Computed values

At the PBE level, Np2Rh2Sn (space group P4/mbm) shows a theoretical density of 12.68 g/cc, an energy above the convex hull of competing phases of -14 meV atom⁻¹, an E_coh of 5.36 eV/atom and an electronic DOS g(EF) of 2.15 per eV per atom.
At the r²SCAN with independent particles and HSE06's gap level, K3Nb3O6(BO3)2 (space group P31m) shows an IPA optical dielectric constant of 3.88, an Abbe number (νd) of 23.4, a spread of the absorption onset energy E_onset between polarisations of 0.02 eV and an absorption coefficient at 589 nm of 0.00 per μm.
At the PBE level, Zn3PrP3 (space group P63/mmc, #194) shows an enthalpy of formation of -0.61 eV/atom.
At the PBEsol level, VWP2 (space group P63/mmc) shows an enthalpy of formation of -0.76 eV/atom.
At the PBEsol level, PdTl2Te3 (space group P-3m1, #164) shows an average volume per atom of 27.8 Å³/atom.
According to HSE06, chalcopyrite SnZnP2 has a net magnetization of 0.00 μ_B/atom.
At the r2SCAN level, Si: silicon with 1 C and 1 Si added, in charge state +2, structure c7a0d7 shows an energy relative to the initial configuration of -0.76 eV.
According to r²SCAN+U, AlVO4 (space group I-4) has a theoretical density of 1.94 g/cc and an energy above the convex hull of competing phases of 39 meV atom⁻¹.
According to r2SCAN, PtLaBN (space group P4/nmm, #129) has an enthalpy of formation of -1.25 eV/atom.
At the r2SCAN level, Rh3Ac4 (space group I-43d, #220) shows an enthalpy of formation of -0.66 eV/atom.
At the r²SCAN+D4 level, SbICl2F6 (space group P2/c, #13) shows an average volume per atom of 19.3 Å³/atom. In the lab, SbICl2F6 (Cmce) shows a volume of 21.09 Å³/atom (diffraction).
According to HSE06@PBE, B3 AlP has a calculated minimum vertical band gap of 4.146 eV. In experiments on it, the smallest direct gap is 3.62 eV (zincblende, 300 K, excitonic gap, photoluminescence).
According to PBE, Os5W3 (space group P63/mmc, #194) has a net magnetization of 0.00 μ_B/atom.
According to TPSS, orthorhombic CaCl2 (space group Pnnm, #58) (remark: doubtful) has a harmonic average of the effective mass of holes over crystal directions of 2.251 m₀.
According to r2SCAN, FeInNP (space group Pmm2, #25) ((001) biaxial strain, ε∥ = +3%, ε⊥ = 0) has a density of electronic states g(E) within roughly 0.2 eV on either side of the Fermi level of 0.542 states/eV per atom and an average electron speed at the Fermi level of 3.696 10⁵ m/s.
According to PBEsol, rhombohedral Al4C3 ((0001) biaxial strain, ε = -2.4%) has a lowest zone-center optical phonon frequency (negative if imaginary) of 163.9 1/cm, a κl,avg (300 K) of 34.71 W/(m K), a κph(300 K) perpendicular to the c axis of 38.02 W/(m K), a lattice thermal conductivity in the c direction at room temperature of 28.08 W/(m K) and a Tr(κL)/3 at room temperature with zero isotopic mass variance of 34.80 W/(m K).
At the r²SCAN+rVV10 level, InAuCl4 (space group C2/c, #15) shows an enthalpy of formation of -1.00 eV/atom.
According to SevenNet-l3i5 (machine-learned potential), MoWNb (space group I4mm, #107) has an average volume per atom of 16.6 Å³/atom.
At the r2SCAN level, GeReF8 (space group C2221) shows a theoretical density of 4.38 g/cc, an energy above the convex hull of competing phases of 48 meV atom⁻¹ and an E_coh of 4.17 eV/atom.
At the r2SCAN level, FeMn2Sb2 (space group P3m1, #156) shows a net magnetization of 0.00 μ_B/atom.
At the PBE level, CoSi2-contacted silicon with the Ir-first A-type interface and 1/3 Al occupancy of plane 0 at a doping level of 3×10²⁰/cm³ shows an ideal work of separation of 2.53 J m-2, a Fermi level depth in the slab's bands of 0.011 eV and a log₁₀(p-type contact resistivity ρc) of -8.38 Ω cm².
According to r2SCAN, TaWSi4 (space group P4/mmm) has an average volume per atom of 13.9 Å³/atom.
At the HSE06 level, FeNiLa2O6 (space group C2/m, #12) shows a calculated minimum direct energy gap of 1.34 eV.
At the r2SCAN level, Li2Na2K2Te5 (space group Imm2, #44) shows an enthalpy of formation of -0.97 eV/atom.
At the r2SCAN level, ZrP2 (space group Pnma) shows a flat-surface absorptance averaged over the solar spectrum of 51 %, a plasmonic quality factor −ε1/ε2 at 633 nm of 0.00 and a reflectance at 633 nm of 46 %.
At the r²SCAN+rVV10 level, LiH3Se2 (space group C2/m, #12) shows a net magnetization of 0.00 μ_B/atom.
According to diffusion Monte Carlo on cohesion (with LDA's fixed nodes), Al2Ca3As4 (space group C2/c, #15) has a cohesive energy E_coh from diffusion quantum Monte Carlo of 3.74 eV/atom.
At the HSEsol level, Sn2InCsTe6 (space group P1, #1) shows a calculated minimum direct energy gap of 1.83 eV, a theoretical density of 5.35 g/cc and an energy above the convex hull of competing phases of 1 meV atom⁻¹.
According to PET-OMAD-S (machine-learned potential), In3AlAs4 (space group P-4m2) has a compression modulus of 55 GPa.
At the r2SCAN level, Co4ThYB4 (space group P4/mmm, #123) shows a net magnetization of 0.00 μ_B/atom.
At the RPBE level, body-centered cubic V shows a density of electronic states g(E) within roughly 0.2 eV on either side of the Fermi level of 1.840 states/eV per atom and an average electron speed at the Fermi level of 3.785 10⁵ m/s.
According to PBEsol, a Te_Ge^{0} center in a sheet of GeTe (supercell of 36 atoms) has an E_vac − E_CBM of 3.89 eV.